Computed values

Calculations on Cu3Au-type Ir3Ta with r2SCAN yield a high-energy cut-off of the phonon spectrum of 27 meV.
Calculations on a-Si0.45Zn0.29Ti0.16Al0.1O1.66 with r²SCAN+rVV10 (remark: a learned potential made the glass) yield a dens. of 3.298 g/cm^3, an E-modulus of 81.914 GPa, an average cation coordination number of 4.276, an average bond length d_avg of 1.797 Å and a formation energy of -2.734 eV per atom.
With r²SCAN with hybrid band edges, we obtain for amorphous Zr0.7Si0.3O1.71N0.19 on 4H-SiC (remark: a learned potential made the glass) a valence band offset (barrier for holes from 4H-SiC into Zr0.7Si0.3O1.71N0.19) of 1.823 eV.
With MACE-MPA-0 (machine-learned potential), we obtain for AlGa2B2As5 [Cm] an energy difference ΔE with respect to the Cm arrangement having 42% dissimilar-atom pairs of -2.796 meV atom⁻¹.
Calculations on Ni2Se [Cmcm] (+1% uniaxial strain along [001]) with PBEsol+DMFT yield a largest local d moment surviving at long times in the paramagnet of 0.170 Bohr magnetons, a maximum instantaneous local moment of a d shell of 1.039 Bohr magnetons and a quasiparticle mass enhancement factor m*/m_b of 1.583.
Calculations on PaGaTlCl6 [P-31c] with r²SCAN+rVV10 yield a principal EFG component V_zz at the Cl site of -3.46 ×10²¹ V/m², a Cl quadrupolar asymmetry parameter η_Q of 0.44, an absolute value of the nuclear quadrupole coupling constant of chlorine of 6.83 MHz and a highest Cl NQR frequency of 3.52 MHz.
Calculations on Fe2Ti3Hf2 [C2/m] with r2SCAN yield a Hf 5d projected DOS at the Fermi level (states/eV per Hf atom) of 1.02, a Ti 3d projected DOS at the Fermi level (states/eV per Ti atom) of 0.88 and a Fe 3d projected DOS at the Fermi level (states/eV per Fe atom) of 0.56.
Calculations on Cl on Te's site in zinc-blende CdTe [F-43m] with HSE06 yield a spin magnetic moment in the +1 charge state of 0 Bohr magnetons.
With r2SCAN, we obtain for Nb3TaCo4 [P4/mmm] a C33 of 305.9 GPa, a C44 of 98.69 GPa, a maximum local spin moment of 1.694 Bohr magnetons, a Hill-averaged Poisson ratio of 0.308, a polycrystalline longitudinal sound velocity of 5.713 km s⁻¹ and a transverse acoustic velocity v_T in polycrystalline form of 3.011 km s⁻¹.
Calculations on NbCaSi2O7 [C2] with r2SCAN yield a principal EFG component V_zz at the Ca site of 4.86 ×10²¹ V/m², a Ca quadrupolar asymmetry parameter η_Q of 0.52, an absolute value of the nuclear quadrupole coupling constant of calcium of 4.80 MHz, a highest Ca NQR frequency of 0.999 MHz, a principal EFG component V_zz at the Nb site of 6.44 ×10²¹ V/m² and a Nb quadrupolar asymmetry parameter η_Q of 0.22.
Calculations on Ca2SrNAs [P4/mmm] with GLLB-SC yield an average electron effective mass of 0.24 m₀.
Calculations on CrGdTeO6 [P-31c] (at 600 K) with r²SCAN+U yield a lattice thermal conductivity along the a axis within a single 100 nm grain of 4.3 W/m·K, a lattice thermal conductivity along the b axis within a single 100 nm grain of 4.3 W/m·K and a lattice thermal conductivity along the c axis within a single 100 nm grain of 3.3 W/m·K.
With r²SCAN+rVV10, we obtain for Pm-3m NbRh3(110) on Ia-3 Y2O3(110) a minimum distance across the interface d_min of 1.96 Å and an interfacial dipole energy of 2.25 eV.
Calculations on PtCoSc2 [P4/mmm] with r2SCAN yield a wavelength at the reflectance minimum of 550 nm and a reflectance at the dip minimum of 42 %.
Calculations on In2ZnBa5 [Pbam] with r2SCAN yield a per-atom electron population of the occupied In(5p) states of 3.2 and an occupied In 5p band center relative to the Fermi level of -0.83 eV.
With r2SCAN, we obtain for Ir3TiSc2 [Cmmm] a resistivity × MFP, worst axis of 26.4 ×10⁻¹⁶ Ω m².
Calculations on Mg2Pt9Sn [P4/mmm] with r2SCAN yield a total DOS at the Fermi energy calculated with SOC of 0.73 per eV per atom.
With r2SCAN, we obtain for ScLiO2 [I41/amd] a mean Bader charge on lithium atoms of 0.90 e, a mean Bader charge on scandium atoms of 2.06 e and a mean Bader charge on oxygen atoms of -1.48 e.
Calculations on Cu2O3 [Fdd2] with r2SCAN yield an average atomic basin volume of copper from Bader analysis of 8.6 Å³ and an average atomic basin volume of oxygen from Bader analysis of 10.6 Å³.
With r2SCAN, we obtain for In3PdSr4 [Pmm2] a L* value of 76, an a* of 7, a color parameter b* of 3 and a C* of 7.
Calculations on orthorhombic KSCN with derived from HSE06, and from the study of self-trapping (r²SCAN+rVV10, with the carrier's self-interaction removed), with any spin-orbit correction yield a calculated band gap (including any spin-orbit correction) minus the self-trapped hole level depth of 4.44 eV.
With r²SCAN+rVV10, we obtain for Dy3Rb3TeS8 [R-3m] a mean Bader charge on rubidium atoms of 0.81 e, a mean Bader charge on dysprosium atoms of 1.96 e, a mean Bader charge on tellurium atoms of 1.29 e and a mean Bader charge on sulfur atoms of -1.20 e.
In the lab, HgCr2Se4 (Fd-3m) shows an ordered moment of 3 μB (for Cr, 2 K, saturation magnetization per Cr ion). Calculations on HgCr2Se4 [Fd-3m] with PBE0 yield a local spin moment on Cr of 3.03 Bohr magnetons.
Calculations on N_O in ZnSeO3 [Pnma] (site 8d at 0.19 0.08 0.37) with r²SCAN with HSE06 band edges yield an unpaired electron count at charge +3 of 2, an unpaired electron count at charge +1 of 0.00, an unpaired electron count at charge 0 of 1 and an unpaired electron count at charge -1 of 0.00.